Computed values

- rhombohedral Sr$_{2}$NI in No. 166: LDA cell volume per atom 25.2 Å3/atom [observed: volume = 26.69 Å³/atom (150 K, diffraction)]
- cubic cesium iodide (CsI) in No. 225: PBEsol cell volume per atom 55.9 Å3/atom [observed: CsI (Pm-3m): volume = 47.62 Å³/atom (diffraction)]
- tetragonal lanthanum rhodium telluride (LaRh$_{2}$Te$_{2}$) in No. 139: r2SCAN cell volume per atom 22.9 Å3/atom
- hexagonal BN in No. 187, under biaxial strain of -1.5% in the (0001) plane: GFN1-xTB (tight binding) cell volume per atom 9.0 Å3/atom [observed: unstrained BN (F-43m): volume = 5.91 Å³/atom (diffraction)]
- hexagonal intermetallic CsLaHg$_{4}$ in No. 191: r2SCAN cell volume per atom 33.4 Å3/atom
- triclinic lithium silver chromium oxide (Li$_{3}$AgCr$_{2}$O$_{8}$) in No. 2: r2SCAN cell volume per atom 11.9 Å3/atom
- AlFe$_{2}$B$_{2}$ MAB phase, under biaxial strain of -1.6% in the (001) plane: PBE cell volume per atom 9.0 Å3/atom [observed: unstrained AlFe2B2 (Cmmm): volume = 9.28 Å³/atom (diffraction)]
- NaCl-type CaTe, under biaxial strain of +1% in the (001) plane: PBEsol cell volume per atom 31.7 Å3/atom [observed: unstrained CaTe (Fm-3m): volume = 31.93 Å³/atom (diffraction)]
- cubic gold sulfide (Au$_{2}$S) in No. 224, at p = 1 GPa: PET-MAD-S 1.6 (machine-learned potential) cell volume per atom 24.5 Å3/atom [observed: Au2S (Pn-3m) at ambient pressure: volume = 21.09 Å³/atom (diffraction)]
- cubic WZnSrBaO$_{6}$ in No. 216: WC cell volume per atom 12.9 Å3/atom
- WMoGe in R3m: r2SCAN cell volume per atom 15.9 Å3/atom
- gallium antimonide (GaSb), uniaxial [001] strain of +2%: PW91 cell volume per atom 30.1 Å3/atom
- ScCu4In in F-43m: PBE cell volume per atom 14.9 Å3/atom
- Na2Li4Br3Cl3 in Cm: r2SCAN cell volume per atom 25.2 Å3/atom
- orthorhombic titanium platinum silicide (TiPtSi) in No. 62: r2SCAN cell volume per atom 14.8 Å3/atom
- B2 RuTi: PBE cell volume per atom 14.6 Å3/atom [observed: volume = 14.42 Å³/atom (diffraction)]
- B1 LaSe, under biaxial strain of +1% in the (001) plane: PBE cell volume per atom 29.0 Å3/atom [observed: unstrained LaSe (Fm-3m): volume = 27.60 Å³/atom (diffraction)]
- NbMo3 in P2/m: LDA cell volume per atom 15.6 Å3/atom
- rhombohedral copper rhodium oxide (CuRhO$_{2}$) in No. 166: PBE cell volume per atom 10.5 Å3/atom [observed: volume = 11.71 Å³/atom (diffraction)]
- ScVO4 in P-43m: r2SCAN cell volume per atom 13.0 Å3/atom [observed: ScVO4 (I41/amd): volume = 11.72 Å³/atom (diffraction)]
- rock-salt HfC, under biaxial strain of -1% in the (110) plane: PBEsol cell volume per atom 12.0 Å3/atom
- trigonal intermetallic Na$_{2}$Tl in No. 164: r2SCAN cell volume per atom 31.3 Å3/atom [observed: Na2Tl (C2221): volume = 30.14 Å³/atom (diffraction)]
- CsMnVO4 in P1: r²SCAN+U cell volume per atom 21.0 Å3/atom
- tetragonal intermetallic WTa$_{2}$Pt in No. 123: PBEsol cell volume per atom 16.4 Å3/atom
- cubic Tl$_{6}$SbI$_{3}$ in No. 225: PBE cell volume per atom 58.4 Å3/atom
- cubic Hf$_{3}$BPb in No. 221: PBEsol cell volume per atom 19.1 Å3/atom
- triclinic lanthanum iron oxide (La$_{5}$Fe$_{3}$O$_{12}$) in No. 1: PBE cell volume per atom 14.1 Å3/atom
- FeNiAs in P4/nmm: PBE cell volume per atom 12.8 Å3/atom
- orthorhombic intermetallic TbCoGa in No. 62: PBE cell volume per atom 17.8 Å3/atom
- tetragonal ordered Ta$_{0.5}$Nb$_{0.5}$ in No. 129: PET-OMAD-S (machine-learned potential) cell volume per atom 17.6 Å3/atom
- NaCl-type ScSe, uniaxial [110] strain of +0.75%: PBE cell volume per atom 20.6 Å3/atom [observed: unstrained ScSe (Fm-3m): volume = 20.09 Å³/atom (diffraction)]
- TiW4C5 in R-3m: r2SCAN cell volume per atom 10.4 Å3/atom